DFT results

Within DFT (LDA), InGa3As4 (Pmm2) (-1% biaxial strain in the (010) plane) is found to have a volume of 23 Å³/atom.

the V-Pd compound V3Pd4 (P6/mmm) was studied in r2SCAN+SOC, where its volume equals 14 Å³/atom.

the Sc-Li-Zn-Al compound ScLiZnAl (F-43m) was studied in DFT (PBEsol), where its volume equals 16 Å³/atom.

Within DFT (r2SCAN), the Mg-Cd-Sn compound MgCd2Sn (P4/mmm) is found to have a volume of 23 Å³/atom.

the Nb-Pt compound Nb5Pt3 (Cmmm) was studied in PET-MAD-S 1.6 (machine-learned potential) (remark: doubtful: it relaxed to a cell whose proportions differ from the given one's by over 8%), where its volume equals 17 Å³/atom.

Within DFT (r2SCAN), Zr2ZnAl3 (R-3m) is found to have a volume of 17 Å³/atom.

ZnRe2O8·4H2O (P-1) was studied in r2SCAN+rVV10, where its volume equals 11 Å³/atom.

the Al-Co-Ir-Ni compound AlCoIrNi (Pmmm) was studied in MS-PBEl, where its volume equals 12 Å³/atom.

In the lab, Zr3Ir (I-42m) shows a volume of 20.59 Å³/atom (diffraction). Within DFT (r2SCAN), the Zr-Ir compound Zr3Ir (I-42m) is found to have a volume of 21 Å³/atom.

Within MACE-MPA-0 (machine-learned potential), ZrTiMn2Co2Ga2 (P-4m2) (superlattice with a 2 + 2 repeat) is found to have a volume of 14 Å³/atom.

mercury titanate (R-3c) was studied in DFT (r2SCAN), where its volume equals 11 Å³/atom.

Within hybrid DFT (HSE06), ZrRuCoGa (F-43m) is found to have a volume of 14 Å³/atom.

PbSn(AsO4)2 (C2/m) was studied in DFT (r2SCAN), where its volume equals 14 Å³/atom.

A randomly substituted solid solution of Ca2Sr2IrO6 (R-3c) was studied in DFT (r2SCAN), where its volume equals 14 Å³/atom.

the lithium barium gallium nitride LiBaGaN2 (C2/m) was studied in DFT (r2SCAN), where its volume equals 14 Å³/atom.

Within DFT (r2SCAN), the cobalt antimonide Co3Sb (Pm-3m) is found to have a volume of 12 Å³/atom.

Within DFT (r2SCAN), the copper hafnium tin sulfide CuHfSnS4 (Imma) is found to have a volume of 21 Å³/atom.

Within PET-OMat-S (machine-learned potential), CaCo2O6 (P-31m) (+0.75% uniaxial strain along [11-20]) is found to have a volume of 12 Å³/atom.

Within r2SCAN+rVV10, Cs2CuMnS4 (Fddd) is found to have a volume of 28 Å³/atom.

Within PET-MAD-S 1.6 (machine-learned potential), La2Ni2SnSiAs2 (P4mm) (+1% (001) biaxial strain) is found to have a volume of 22 Å³/atom.

the Zr-Mn-Sn compound Zr2Mn3Sn (P63/mmc) was studied in DFT (r2SCAN), where its volume equals 18 Å³/atom.

Within DFT (r2SCAN), the Ta-Mn-In compound Ta6MnIn (Pm-3) is found to have a volume of 18 Å³/atom.

In3Ga2P2As3 (Cm) was studied in MACE-MPA-0 (machine-learned potential), where its volume equals 26 Å³/atom.

Within DFT (r2SCAN), the strontium europium americium oxide Sr2EuAmO6 (P21/c) is found to have a volume of 15 Å³/atom.